DFT results

NpAuBaO$_{6}$ in C2, No. 5 by DFT-r2SCAN => E$_{form}$ -2.08 eV atom⁻¹
InPd in P6$_{3}$/mmc, No. 194 by WC => E$_{form}$ -0.40 eV atom⁻¹ [measured: InPd (Pm-3m): formation enthalpy = -122.8 kJ/mol (powder, 320 K, liquid-tin solution calorimetry)]
BaPO$_{3}$ in Fm-3m, No. 225 by DFT-HSE06 => E$_{form}$ -1.95 eV atom⁻¹
Rb5PaSe5 in C2/m by r2SCAN+rVV10 => E$_{form}$ -1.44 eV atom⁻¹
MnNdGe in P4/nmm, No. 129 by DFT-PBEsol (remark: not the ground state) => E$_{form}$ -0.43 eV atom⁻¹
TlAsSe2 in P21/c by r2SCAN-L => E$_{form}$ -0.30 eV atom⁻¹
FeMg$_{3}$Si$_{4}$O$_{12}$ in Pm, No. 6 by r2SCAN+U => E$_{form}$ -2.78 eV atom⁻¹
Cu$_{5}$Ge$_{2}$ in Cmcm, No. 63 by DFT-r2SCAN => E$_{form}$ 0.07 eV atom⁻¹
AuZr$_{2}$N in Cmcm, No. 63 by DFT-r2SCAN => E$_{form}$ -1.32 eV atom⁻¹
CdKSbI$_{5}$Br in P1, No. 1 by optB88-vdW => E$_{form}$ -1.07 eV atom⁻¹
RhAlMgO$_{4}$ in Imma, No. 74 by DFT-r2SCAN => E$_{form}$ -2.39 eV atom⁻¹
Mo$_{2}$Zr$_{4}$C$_{3}$ in P3m1, No. 156 by DFT-HSE06 (remark: doubtful: it includes the strain energy of another functional's geometry) => E$_{form}$ -0.48 eV atom⁻¹
AlMg$_{3}$CaNa$_{3}$F$_{14}$ in R-3m, No. 166 by DFT-r2SCAN => E$_{form}$ -3.70 eV atom⁻¹
Ru$_{4}$Sr$_{2}$SiGe$_{3}$ in Amm2, No. 38 by PET-OMat-S (machine-learned potential) => E$_{form}$ -0.52 eV atom⁻¹
CaK$_{2}$Br$_{4}$ in I4/mmm, No. 139 by DFT (LDA) (remark: doubtful: it includes the strain energy of another functional's geometry) => E$_{form}$ -2.07 eV atom⁻¹
SnCd2ZnSe4 in P1 by SCAN (remark: doubtful: it includes the strain energy of another functional's geometry) => E$_{form}$ -0.55 eV atom⁻¹